NaBr·2H2O (space group P21/c), Gd on Na's site
functional: r2SCAN+rVV10 with HSE06 band edges
remark: further charges may be stable; 4f levels left out
(0/+1) CTL above the VBM: 5.14 eV
(0/+1) CTL below the CBM: 0.60 eV

Sr2YCu2MnO7 (space group Ima2)
functional: r2SCAN+U
valence-band effective DOS at 300 K: 1.3e+20 per cm³
separation of the two highest valence bands in the VBM spin channel: 0.00 eV
energy distance to the opposite-spin VBM: 0.01 eV

Ag3HgRu4O12 (space group R3)
functional: r2SCAN meta-GGA
cell volume per atom: 12.8 Å³/atom

Y4CoAl (space group F-43m)
functional: r2SCAN meta-GGA
magnetic Curie temperature: 5.8 K
molecular-field ordering temperature: 11 K
Curie–Weiss θ: 11 K
spin wave (SW) bandwidth W_SW: 20 meV

BaAgAuSnSe4 (space group C2)
functional: r2SCAN+rVV10 shifted to the HSE06 gap
theoretical absorption edge offset above E_g: 0.99 eV
direct absorption edge (α = 10 μm⁻¹): 2.51 eV
589 nm absorption coefficient due to k-conserving transitions: 1.7 per μm
maximum theoretical PV efficiency for a 0.5-micrometer-thick absorber (direct absorption only): 13.4 %

Y2TeSe (space group P63/mmc)
functional: r2SCAN+rVV10
energy width ΔE of the hyperbolic window: 0.00 eV
average interband ε₂ between 800 and 2500 nm: 30

TiIr2Al3 (space group Pmc21)
functional: r2SCAN meta-GGA
small-sphere absorption in water over the 400–700 nm range: 11 μm²/μm³
small-sphere absorption in water over the 700–1350 nm range: 4.3 μm²/μm³

C3H8ClNO2 (space group P21/c)
functional: r2SCAN+rVV10
conduction-band effective mass: 4.90 m₀

NbWFe2Co8 (space group P-4m2), +0.75% biaxial strain in the (100) plane
functional: DFT (PBEsol)
cell volume per atom: 11.5 Å³/atom

C13H13N3O4 (space group Pc)
functional: r2SCAN+rVV10
minimum H–N interatomic distance: 1.02 Å
minimum C–H interatomic distance: 1.08 Å
minimum O–N interatomic distance: 1.23 Å
minimum C–O interatomic distance: 1.25 Å
minimum C–N interatomic distance: 1.33 Å
first-neighbor distance r(C–C): 1.37 Å

Ba3SrMg2P4 (space group Cm)
functional: DFT-LDA
conduction-band effective mass: 0.39 m₀

Fm-3m Na2O(111) deposited on P42/mnm SnO2(110), lattice match 4
functional: r2SCAN+rVV10 with HSE06 band edges
E_v(Na2O) - E_v(SnO2): 2.62 eV
E_c(Na2O) - E_c(SnO2): 3.36 eV

ZrTi2Ru3 (space group P4/mmm)
functional: r2SCAN meta-GGA
unscreened Drude plasma energy: 4.52 eV
unscreened plasma energy (minimum over polarisation directions): 4.39 eV
energy of the lowest plasmon mode: 11.30 eV
solar absorptance of an opaque sample: 43 %
luminous transmittance of a 10 nm thick film: 12 %
energy width ΔE of the hyperbolic window: 0.00 eV

InGaO3 glass
functional: r2SCAN+rVV10
remark: a learned potential made the glass
average BEC of Ga: 2.93 e
average BEC of In: 3.25 e
average BEC of O: -2.06 e

Ba2TaO4 (space group I4/mmm)
functional: r2SCAN meta-GGA
minimum plasma frequency over all directions: 2.38 eV
free-carrier plasma frequency along the direction where it is highest: 3.72 eV
ω_p (E ∥ a): 3.72 eV
unscreened plasma frequency along b: 3.72 eV
ω_p,c: 2.38 eV
√⟨v_F²⟩: 4.89 10⁵ m/s

Zn2Si2SbAs3 (space group C2), Zn-site vacancy
functional: r2SCAN with HSE06 band edges
(-1/0) CTL above the VBM: 0.08 eV
(-1/0) CTL below the CBM: 1.30 eV
(-2/-1) CTL above the VBM: 0.38 eV
(-2/-1) CTL below the CBM: 1.00 eV

MnCu7Zn4 (space group P-1)
functional: r2SCAN meta-GGA
heat of formation: -0.07 eV atom⁻¹

MgPd3Au2 (space group Cmmm)
functional: r2SCAN meta-GGA
bulk elastic modulus: 148 GPa

chalcopyrite InGaAs2, Ga antisite on the In site, in the growth that favours it most
functional: r2SCAN+rVV10 with HSE06 band edges
E_f(q = 0, E_F = E_VBM): 0.09 eV

film of R-3m Sr3V2O8(01-12) on P42/nmc ZrO2(001)
functional: r2SCAN+rVV10
interface separation energy: 1.04 J/m^2
shortest interfacial contact distance: 2.15 Å
interface dipole Δ: -1.75 eV

CaNbGe (space group P4/nmm)
functional: r2SCAN meta-GGA
bulk elastic modulus: 63 GPa

Ca2Ir3Al9 (space group C2/c)
functional: r2SCAN meta-GGA
cell volume per atom: 16.9 Å³/atom
expt.: Ca2Ir3Al9 (Cmcm): volume 16.87 Å³/atom (293 K, diffraction)

Sr2MgIn3Sn4 (space group P-4m2)
functional: r2SCAN meta-GGA
imaginary part of the dielectric constant due to interband transitions at 3 eV: 17
imaginary part of the dielectric constant due to interband transitions at 5 eV: 3.9

SrFeO2Cl (space group C2/m)
functional: HSE06 hybrid DFT
theoretical minimum direct energy gap: 3.66 eV

SrLa2O4 (space group Fd-3m)
functional: Boltzmann equation in the hybrid HSE06
wave-like tunneling fraction of κ_L at 300 K from the Boltzmann transport equation with HSE06: 4.54 %
max-to-min anisotropy ratio of the phonon thermal conductivity at 300 K from HSE06 BTE calculations: 1.00
HSE06 lattice thermal conductivity along the least conductive direction at 300 K: 7.80 W m⁻¹ K⁻¹
average phonon linewidth as a percentage of frequency at 300 K from a BTE calculation at the HSE06 level: 2.87 %
HSE06-BTE ⟨κ_l⟩ at 300 K: 7.82 W m⁻¹ K⁻¹

Mg5Ta3N8 (space group R-3m)
functional: r2SCAN meta-GGA
G: 157 GPa
modulus of elasticity: 377 GPa
Poisson's ratio: 0.20
D_calc: 7.78 g/cm^3
inverse volume compressibility: 212 GPa
universal anisotropy: 0.25

SrCa2SnSe4 (space group P2/m)
functional: r2SCAN+rVV10
elastic constant C46: 14.5 GPa

Ta2NiRuSn2 (space group I-42d), at 600 K
functional: r2SCAN meta-GGA
phonon frequency below which 50% of the heat is carried: 55 cm⁻¹
phonon frequency below which 90% of the heat is carried: 127 cm⁻¹

BaCu2V2O8 (space group I-42d), at 300 K
functional: r2SCAN meta-GGA
lattice thermal conductivity κ_L: 1.8 W m⁻¹ K⁻¹
κ_lat without phonon-isotope scattering: 1.8 W m⁻¹ K⁻¹
phonon thermal conductivity κ_ph in grains of size 100 nm: 1.5 W m⁻¹ K⁻¹
lattice thermal diffusivity α_L: 0.73 mm²/s
constant-volume volumetric heat capacity ρc_v: 2.46 MJ/(m³ K)
anharmonic phonon line width in % of frequency (heat-capacity-weighted average): 2.5

RbPaOBr4 (space group C2/m)
functional: HSE06 hybrid DFT
theoretical band gap: 3.76 eV

distrontium cerate (space group Pbam), free carriers (electrons)
functional: r2SCAN with spin–orbit coupling
remark: The electrons are so heavy that they may hop rather than move in bands, which the calculation assumes
thermopower at 600 K for a doping level of 1e+18 cm⁻³: -856 uV/K
thermopower at 600 K for a doping level of 1e+19 cm⁻³: -658 uV/K
thermopower at 600 K for a doping level of 1e+20 cm⁻³: -459 uV/K
thermopower at 600 K for a doping level of 1e+21 cm⁻³: -258 uV/K

Rh2ZnSi (space group P4/mmm)
functional: r2SCAN meta-GGA
D_calc: 9.585 g/cm^3
mean NN distance: 2.522 Å
unit cell dimension a: 2.873 Å
lattice parameter c: 6.281 Å
⟨d⟩ from the Si site to its 8 NNs: 2.473 Å